compound & space group & case & theory & remark & result & experiment \\
\hline
Zr₃B₄Se & P6̄m2 & - & a learned potential, harmonic, on a structure that the potential relaxed and DFT didn't & - & ratio of the lowest phonon gap's upper edge to its lower (1 if there is no gap) by a learned potential 1.54; zero-point energy by a learned potential 73.6 meV per atom; vibrational entropy at 298 K by a learned potential 129.6 J/(mol K) & - \\
GdRhPO & P4/nmm & - & DFT (r2SCAN) & - & energy above hull 0.0 meV/atom; cohesive energy 6.13 eV/atom; states at Fermi level 0.38 per eV per atom; unenhanced Sommerfeld coefficient 3.56 mJ/(mol K²); density 8.00 g/cm³ & - \\
MnCoNiAl & F-43m & - & DFT (r2SCAN) & - & energy above hull 0.0 meV/atom; cohesive energy 4.55 eV/atom; states at Fermi level 0.20 per eV per atom; unenhanced Sommerfeld coefficient 1.84 mJ/(mol K²); density 7.04 g/cm³ & - \\
TaWMo₂ & Immm & (010) surface plane, d_slab = 6.7 Å & PBEsol+DMFT & - & electronic heat capacity coefficient γ 13.116 mJ/(mol K²) & - \\
CaMg2Pd2Ge2 & R-3m & - & DFT (r2SCAN) & - & energy above hull 75 meV/atom; cohesive energy 3.66 eV/atom; states at Fermi level 0.78 per eV per atom; unenhanced Sommerfeld coefficient 12.88 mJ/(mol K²); density 5.47 g/cm³ & - \\
Na3Li3Sc2F12 & Ia-3d & - & DFT (r2SCAN) & - & vibrational entropy (50 K) 32 J/(mol K); vibrational entropy (100 K) 126 J/(mol K); vibrational entropy (200 K) 320 J/(mol K); vibrational entropy (298 K) 472 J/(mol K); vibrational entropy (600 K) 788 J/(mol K); vibrational entropy (1000 K) 1034 J/(mol K) & - \\
Cu6Sn5 with Ag on 2 of 12 Cu sites and In on 2 of 10 Sn sites & - & - & DFT (r2SCAN) & - & volume change on forming from the elements -4.99 %; heat of formation -0.0342 eV/atom; energy above competing phases 0.017 eV/atom & - \\
CaAgO2 & C2/m & - & DFT (r2SCAN) & - & energy above hull 0.0 meV/atom; cohesive energy 4.39 eV/atom; states at Fermi level 0.02 per eV per atom; unenhanced Sommerfeld coefficient 0.24 mJ/(mol K²); density 5.59 g/cm³ & - \\
BaRhSn5 & P4/mmm & - & DFT (r2SCAN) & - & energy above hull 114 meV/atom; cohesive energy 3.76 eV/atom; states at Fermi level 0.27 per eV per atom; unenhanced Sommerfeld coefficient 4.48 mJ/(mol K²); density 7.55 g/cm³; formation energy with spin-orbit coupling -0.357 eV/atom & - \\
ZrPdAuIn & F4̄3m & - & DFT (r2SCAN) & - & energy above hull 37 meV/atom; cohesive energy 4.55 eV/atom; states at Fermi level 0.40 per eV per atom; unenhanced Sommerfeld coefficient 3.80 mJ/(mol K²); density 11.38 g/cm³; formation energy with spin-orbit coupling -0.657 eV/atom & - \\
TiPt₂Au & Pmmn & - & DFT (r2SCAN) & - & energy above hull 34 meV/atom; cohesive energy 5.59 eV/atom; states at Fermi level 0.39 per eV per atom; unenhanced Sommerfeld coefficient 3.68 mJ/(mol K²); density 16.88 g/cm³; formation energy with spin-orbit coupling -0.714 eV/atom & - \\
GaNbO₂ & P6̄m2 & - & PET-MAD, harmonic, at constant volume, on a structure that the potential relaxed and DFT didn't & - & harmonic heat capacity at 298 K by a learned potential 78.0 J/(mol K) & - \\
Ag₄InGa & Cmcm & - & DFT (r2SCAN) & - & energy above hull 41 meV/atom; cohesive energy 2.78 eV/atom; states at Fermi level 0.21 per eV per atom; unenhanced Sommerfeld coefficient 3.00 mJ/(mol K²); density 9.43 g/cm³ & - \\
Ca4Mg3 & P6/mmm & - & DFT (r2SCAN) & - & energy above hull 58 meV/atom; cohesive energy 1.95 eV/atom; states at Fermi level 0.84 per eV per atom; unenhanced Sommerfeld coefficient 13.79 mJ/(mol K²); density 1.65 g/cm³ & - \\
Ti2Ni2Cu3 & C2/m & - & DFT (r2SCAN) & - & energy above hull 35 meV/atom; cohesive energy 4.57 eV/atom; states at Fermi level 0.44 per eV per atom; unenhanced Sommerfeld coefficient 7.35 mJ/(mol K²); density 7.73 g/cm³ & - \\
cubic SrF2 & Fm-3m & - & DFT-PBEsol & - & mean linear thermal expansion coefficient at 300 K 17.67 10⁻⁶/K; mean Grüneisen parameter at 300 K 1.663; heat capacity at constant pressure at 300 K 69.75 J/(mol K); entropy at 298.15 K 81.87 J/(mol K) & linear thermal expansion coefficient 19 10⁻⁶/K (300 K), Grüneisen parameter 1.65 (high-temperature value, thermal expansion), heat capacity 69.9 J/(mol K) (295 K), standard entropy 82.1 J/(mol K) (298 K) \\
SnSiO3 & P2/c & - & DFT (r2SCAN) & - & vibrational entropy (50 K) 11.0 J/(mol K); vibrational entropy (100 K) 31.5 J/(mol K); vibrational entropy (200 K) 69.5 J/(mol K); vibrational entropy (298 K) 101.0 J/(mol K); vibrational entropy (600 K) 171.0 J/(mol K); vibrational entropy (1000 K) 229.5 J/(mol K) & - \\
Zr₂Ge & I4/mcm & - & r2SCAN, harmonic, at constant volume & - & harmonic heat capacity at 298 K by r2SCAN 70.5 J/(mol K) & - \\
LaNiSn & Pnma & - & DFT (r2SCAN) & - & energy above hull 3 meV/atom; cohesive energy 4.60 eV/atom; states at Fermi level 0.68 per eV per atom; unenhanced Sommerfeld coefficient 4.83 mJ/(mol K²); density 7.81 g/cm³; formation energy with spin-orbit coupling -0.650 eV/atom & Sommerfeld coefficient 11.4 mJ/(mol K²) (at low temperatures, from the heat capacity) \\
SiBN:H glass (15 at.% Si, 17 at.% B, 38 at.% N and 30 at.% H, density 2.367 g/cm³) & - & - & r2SCAN+rVV10 & a learned potential made the glass & vibrational entropy at 300 K 0.922 k_B per atom; zero-point energy 177 meV/atom & - \\
CaInF5 & C2/c & - & DFT (r2SCAN) & - & isochoric heat capacity (50 K) 39.9 J/(mol K); isochoric heat capacity (100 K) 86.1 J/(mol K); isochoric heat capacity (200 K) 131.6 J/(mol K); isochoric heat capacity (298 K) 151.2 J/(mol K); isochoric heat capacity (600 K) 168.0 J/(mol K); isochoric heat capacity (1000 K) 172.2 J/(mol K) & - \\
Pd4CuSb & Cmmm & - & DFT (r2SCAN) & - & energy above hull 30 meV/atom; cohesive energy 4.10 eV/atom; states at Fermi level 0.41 per eV per atom; unenhanced Sommerfeld coefficient 5.76 mJ/(mol K²); density 11.03 g/cm³; formation energy with spin-orbit coupling -0.289 eV/atom & - \\
VO(AsO₄) (vanadyl arsenate) & C2 & - & r2SCAN+U, harmonic & - & ratio of the lowest phonon gap's upper edge to its lower (1 if there is no gap) by r2SCAN+U 1.26; zero-point energy by r2SCAN+U 80.4 meV per atom; vibrational entropy at 298 K by r2SCAN+U 125.3 J/(mol K) & - \\
BaZn & Pm3̄m & - & DFT (r2SCAN) & - & isochoric heat capacity (50 K) 36.0 J/(mol K); isochoric heat capacity (100 K) 45.8 J/(mol K); isochoric heat capacity (200 K) 48.8 J/(mol K); isochoric heat capacity (298 K) 49.4 J/(mol K); isochoric heat capacity (600 K) 49.8 J/(mol K); isochoric heat capacity (1000 K) 49.8 J/(mol K) & - \\